[hybrid DFT (HSE06)] beta-Lu2Si2O7: theoretical least direct gap = 6.54 eV [experimental value: optical gap = 7.15 eV (10 K, exciton peak in synchrotron VUV luminescence excitation)]